## CuIr₂Ge (Fm3̄m, no. 225)
r2SCAN results
theoretical band gap in the presence of spin-orbit coupling: 0.00 eV

## CeIn₄Al₃B₈O₂₄ (R3̄, no. 148)
HSE06 results
theoretical band gap in the presence of spin-orbit coupling: 2.88 eV
density ρ: 4.87 g/cm3
energy above the lowest-energy combination of other phases: 67 meV atom⁻¹

## NaYbSe2 (P63/mmc)
r²SCAN+rVV10 results
theoretical band gap in the presence of spin-orbit coupling: 0.00 eV
experimental value: NaYbSe2 (R-3m): band gap = 1.9 eV (optical absorption)

## Hf3Zr3IrBi2 (P-62m)
r2SCAN results
theoretical band gap in the presence of spin-orbit coupling: 0.00 eV

## InTaTi₂ (P4/mmm, no. 123)
r2SCAN results
theoretical band gap in the presence of spin-orbit coupling: 0.00 eV

## AgPtLa₃ (P1̄, no. 2)
r2SCAN results
theoretical band gap in the presence of spin-orbit coupling: 0.00 eV

## Ca2RhSn2 (C2/m)
r2SCAN results
theoretical band gap in the presence of spin-orbit coupling: 0.00 eV

## Ta₃PbS₆ (P6₃/mcm, no. 193)
HSE06 results
theoretical band gap in the presence of spin-orbit coupling: 0.00 eV
experimental value: band gap = 0 eV (a metal, no gap)

## Bi₂RuLa₄ (I4/mmm, no. 139)
r²SCAN+rVV10 results
theoretical band gap in the presence of spin-orbit coupling: 0.00 eV

## Mg₃₂Bi₁₅PO₇₂ (P3, no. 143)
HSE06 results
theoretical band gap in the presence of spin-orbit coupling: 2.65 eV

## SnP2 (Cmmm)
HSE06 results
theoretical band gap in the presence of spin-orbit coupling: 0.00 eV

## Mn₃NaI₈ (R3̄m, no. 166)
r²SCAN+U+rVV10 results
theoretical band gap in the presence of spin-orbit coupling: 0.00 eV

## In₃BiTe₂ (I4/mmm, no. 139)
HSE06 results
theoretical band gap in the presence of spin-orbit coupling: 0.00 eV

## SnIn₃Sc₄ (Pmma, no. 51)
r2SCAN results
theoretical band gap in the presence of spin-orbit coupling: 0.00 eV

## NaNiUS4 (P21/m)
r2SCAN results
theoretical band gap in the presence of spin-orbit coupling: 0.00 eV

## ScRb₄SbCl₁₂ (P4/mmm, no. 123)
HSE06 results
theoretical band gap in the presence of spin-orbit coupling: 2.16 eV